Simulation summary

Within r2SCAN+rVV10, Au1 La4 Se3 (P2/c) is found to have a ΔE_f of -1.89 eV/atom. In the lab, unstrained LuTaO4 (M'-type fergusonite, P2/a, P2/c) shows an electronic permittivity of 4.18 (ceramic, 300 K, infrared reflectivity fit). Within DFT-PBEsol, M-type lutetium tantalate (-1.5% axial strain in the [001] direction) is found to have a lowest optical phonon frequency at Γ (imaginary shown as negative) of 102.7 cm⁻¹, an average ε_∞ of 4.821 and a directionally averaged long-wavelength refractive index of 2.196. Within DFT-r2SCAN, Ag1 Lu1 O1 Se1 (P4/nmm) is found to have an effective mass of electrons of 0.20 mₑ. Within r2SCAN+SOC, B2 CoGa (Pm-3m) (at 20 GPa) is found to have a density of states N(E) averaged over approximately E_F ± 0.2 eV of 0.531 states/eV per atom and a mean magnitude of the group velocity on the Fermi surface of 2.937 10⁵ m/s. Within DFT-PBEsol, Co3 Cu5 Ti8 (P4mm) is found to have a density of states N(E) averaged over approximately E_F ± 0.4 eV of 0.985 states/eV per atom, a spin polarisation near the Fermi level of -6.49 % and a maximum local spin moment of 0.672 Bohr magnetons. Mn3Cr3S8 (R-3m) was studied in DFT-r2SCAN, where its density ρ equals 3.69 g/cm3. Al5 As1 P1 Sb3(11-20) (R3m) (8.4 Å thick film) was studied in DFT-HSE06, where its average nearest-neighbour interatomic distance equals 2.496 Å, its distance between the top and bottom atomic planes of the slab equals 7.208 Å and its separation of the closest pair of atoms equals 2.319 Å. FrKAu2 (Amm2) was studied in DFT-r2SCAN, where its cell volume per atom equals 37.6 Å³/atom. Within r2SCAN+rVV10, R32 Ni3Se2(01-12)/Aea2 Si2CN4(100) (remark: this method failed a lab check: work of separation) is found to have a work of separation W_sep of 0.62 J/m2. C2H8NBr (P21/m) was studied in DFT-HSE06, where its calculated minimum direct band gap equals 6.27 eV and its calculated band gap including spin-orbit coupling equals 6.19 eV. Co2 Mg2 Y1 (I4/mmm) was studied in DFT-r2SCAN, where its lowest optical phonon frequency at Γ (imaginary shown as negative) equals 110.3 cm⁻¹. Cd4 P3 Rb1 (P4/mmm) was studied in DFT-HSE06, where its calculated VBM–CBM gap equals 1.06 eV. Within r2SCAN+U, Be2 F8 K1 Mo1 (R-3) is found to have an absolute value of the nuclear quadrupole coupling constant of beryllium of 0.585 MHz, a frequency of the uppermost Be NQR line of 0.293 MHz, a Mo-site V_zz of -1.54 ×10²¹ V/m², an EFG asymmetry (Mo) of 0.00, an absolute value of the nuclear quadrupole coupling constant of molybdenum of 0.817 MHz and a frequency of the uppermost Mo NQR line of 0.245 MHz. A neutral As vacancy (site 5 of 5) in Ga7P2As5 (Cm) (28-atom cell, from the pure elements) was studied in PET-OMat-S (machine-learned potential), where its ΔE_f equals 2.94 eV. Within DFT-r2SCAN, Cu1 Hf1 Ni1 Pt1 (I-4m2) is found to have an absolute value of the nuclear quadrupole coupling constant of nickel of 2.21 MHz, a frequency of the uppermost Ni NQR line of 1.10 MHz, a Cu-site V_zz of -4.40 ×10²¹ V/m², an EFG asymmetry (Cu) of 0.00, an absolute value of the nuclear quadrupole coupling constant of copper of 23.4 MHz and a frequency of the uppermost Cu NQR line of 11.7 MHz. Within revPBE+D3, BaCuB2O5 (C2) is found to have a calculated VBM–CBM gap of 0.87 eV. Within DFT-r2SCAN, Hf2 In1 Ir1 (P4/mmm) is found to have a Hf 5d projected DOS at the Fermi level (states/eV per Hf atom) of 0.82, an Ir 5d projected DOS at the Fermi level (states/eV per Ir atom) of 0.28, an In 5s projected DOS at the Fermi level (states/eV per In atom) of 0.025 and an In 5p projected DOS at the Fermi level (states/eV per In atom) of 0.18. In1 O6 Sr2 Ta1 (C2/m) was studied in DFT-r2SCAN, where its electron effective mass m_e* at 24° from the (001) normal equals 0.62 mₑ, its m_e* along b equals 0.68 mₑ and its electron effective mass at 24° from the a axis equals 0.71 mₑ. Within r2SCAN+U+rVV10, MnZrF6 (C2/m) is found to have a ΔE_f of -3.56 eV/atom. Within DFT-r2SCAN, Cu2 Sc3 Zn3 (P-62m) is found to have an Im ε_inter at ħω = 0.5 eV of 91, an Im ε_inter at ħω = 0.75 eV of 57, an Im ε_inter at ħω = 1 eV of 32, an Im ε_inter at ħω = 1.25 eV of 16, an Im ε_inter at ħω = 1.5 eV of 19 and an Im ε_inter at ħω = 2 eV of 15. Li2CdSiS4 (Pmn21) was studied in DFT-r2SCAN, where its Si–S nearest-neighbor distance equals 2.13 Å, its Li–S nearest-neighbor distance equals 2.39 Å and its Cd–S nearest-neighbor distance equals 2.53 Å. Ge1 Nb2 (Pnma) was studied in DFT-r2SCAN, where its (ρλ)_max (worst transport axis) equals 27.9 ×10⁻¹⁶ Ω m². Within r2SCAN+rVV10, BiNi2Te3 (C2/m) is found to have a Ni–Te nearest-neighbor distance of 2.52 Å and a Bi–Ni nearest-neighbor distance of 2.67 Å. Cu1 Ga2 O12 Se4 (P21/c) was studied in r2SCAN+rVV10, where its G-modulus equals 19.3 GPa, its tensile modulus equals 47.8 GPa, its ν equals 0.23, its density ρ equals 4.61 g/cm3, its bulk modulus of elasticity equals 28.6 GPa and its elastic anisotropy index Aᵁ equals 0.46. Within DFT-r2SCAN, ordered ScGa0.2Al0.8 (P4/mmm) is found to have a real part of the dielectric function at 633 nm of -1.1 and an imaginary part of the relative permittivity at 633 nm of 31. Within r2SCAN+rVV10, NaBaBi (P-62m) (at 600 K) is found to have a lattice thermal conductivity along the a axis within a single 100 nm grain of 0.69 W m-1 K-1, a single-grain lattice thermal conductivity κ_l (b axis, 100 nm grain) of 0.69 W m-1 K-1 and an intragranular κ_lat along the c axis (grain size 100 nm) of 0.93 W m-1 K-1. Ca3 O9 Si2 Sn1 (P21/c) was studied in DFT-r2SCAN, where its ratio of bulk to shear moduli (K/G) equals 1.93, its longitudinal wave velocity equals 7.28 km s⁻¹, its S-wave velocity V_S equals 4.03 km s⁻¹, its average sound velocity equals 4.49 km s⁻¹, its θ_D equals 571 K and its minimum phonon thermal conductivity equals 1.6 W m-1 K-1. Ge2 O7 Sr2 Zn1 (P-421m) was studied in DFT-r2SCAN, where its conduction-band effective mass parallel to the ab plane equals 0.40 mₑ and its electron effective mass along the c axis equals 0.42 mₑ. Mg1 Np1 O4 (Cmmm) was studied in r2SCAN+U, where its magnetic moment equals 0.00 μ_B/atom. Cu2 Si1 Te3(010) (Cc) (12.5 Å thick film) was studied in DFT-HSE06, where its surface ionization energy equals 5.42 eV. Within DFT-r2SCAN, Cl1 I1 P1 Sb1 Sr4 (P2/m) is found to have an arithmetic mean of the Voigt and Reuss shear moduli of 15.18 GPa, a Hill-averaged Young's modulus of 38.44 GPa, an isotropic Poisson ratio (VRH) of 0.266, a polycrystalline longitudinal sound velocity of 3.514 km s⁻¹, a transverse wave speed c_T in a polycrystalline solid of 1.983 km s⁻¹ and an elastic Debye temperature θ_D of 199.2 K. F9 K8 O6 Ta2 Tl3 (I4mm) was studied in DFT-HSE06, where its calculated VBM–CBM gap equals 2.94 eV.